According to r2SCAN, Li₃BeF₅ [#162] has a volumetric mass density of 2.24 g/cm³, an E_compound − E_competing phases of 59 meV per atom and an E_coh of 4.67 eV per atom.

At the PBEsol level, CsCl-type LiHg [#221] shows a volumetric mass density of 9.957 g/cm³, a mean NN distance of 2.822 angstrom, a lattice constant a of 3.259 angstrom and an average distance from the Hg site to its 8 nearest neighbors of 2.822 angstrom. Measurements on it find a = 3.294 Å (CsCl type (B2)).

At the a learned potential, on a structure that the potential relaxed and DFT didn't level, Mg₂Ru₄SnSb [#123] shows a MLIP-relaxed volume (no DFT relaxation) of 15.23 Å³/atom, a MLIP formation energy (MLIP-relaxed structure, no DFT relaxation) of -0.216 eV per atom and a MLIP energy above competing phases (MLIP-relaxed structure, no DFT relaxation) of 13 meV per atom.

According to PBEsol, fluorite-type LaH₂ (at 5 GPa) has a room-temperature resistivity of 14.8 uOhm cm. Experimentally, LaH2 (Fm-3m) at ambient pressure has a resistivity of 30 μΩ cm (295 K).

According to r2SCAN, LiIn₂ [#164] has a magnetic moment of 0.00 μB/atom.

According to PBEsol, K3Sb [P63/mmc] has a calculated E_g (direct) of 0.453 eV. Experiment gives it a band gap of 1.1 eV (hexagonal, Na3As type, n-type).

At the r2SCAN level, Ba₃Sr₂Ge₃ [#63] shows a volumetric mass density of 4.51 g/cm³, an E_compound − E_competing phases of 132 meV per atom, an E_coh of 3.21 eV per atom and a density of states at the Fermi level of 0.20 per eV per atom.

According to r2SCAN fit to orders, CrAsO₄ [#65] (transition: Néel) has a θ_CW (fit to energies of magnetic configurations) of -270 K, a spin-wave bandwidth from exchange constants fitted to magnetic orderings of 39 meV and a magnon velocity from energy mapping of 16.9 km s⁻¹.

According to r2SCAN+rVV10, Tl₃WO₃F₃ [#4] has a volume per atom of 17.8 Å³/atom.

At the SevenNet-0+D3(BJ) (machine-learned potential) level, a freestanding sheet of orthorhombic Bi₂S₃ (1-layer-thick film) shows a cleaving energy of 0.72 J m⁻².

At the PBE level, tetragonal BiOBr shows a formation energy from the elements of -1.12 eV per atom. When it is measured, the formation enthalpy is -297 kJ/mol.

At the r2SCAN level, GaZrTe [#129] shows a formation energy from the elements of -0.77 eV per atom.